Calculated properties

crystal; symmetry; functional; theoretical least direct gap [eV]; experimental value
PbSb2O6-type strontium metaantimonate; P-31m, trigonal; HSE06; 5.11; -
plumbous iodide; R-3, rhombohedral; HSE06; 3.06; PbI2 (hexagonal, P-3m1): band gap 2.32 eV (298 K)
Li5ReO6; C2/m; HSE06; 3.72; -
BaPb3Se4; Pm-3m, cubic; HSE06; 1.01; -
RbBaAlF6; F-43m, cubic; HSE06; 9.91; -
CeThRh2Sb2; P-4m2, tetragonal; HSE06; 1.02; -
dipotassium tritelluride; Pnma, orthorhombic; HSE06; 1.52; -
NaNbO3; P-1; r²SCAN; 4.27; NaNbO3 (Pbcm): smallest direct gap 4.45 eV (295 K, spectroscopic ellipsometry)
barium tellurate; I41/a, tetragonal; HSE06; 4.62; -
Ba2Cu2HgO4; C2/m; HSE06; 3.01; -
RbZn4AsP2; P4/mmm, tetragonal; HSE06; 1.05; -
La2(CN2)NCl; Cmmm, orthorhombic; HSE06; 3.43; -
KNa2Au3As2; R-3m, rhombohedral; HSE06; 0.76; -
KNaAu2Te2; Ibam, orthorhombic; HSE06; 2.64; -
IrPS; Pmn21, orthorhombic; HSE06; 2.43; -
Cs2KVF6; Fm-3m; HSE06; 3.52; -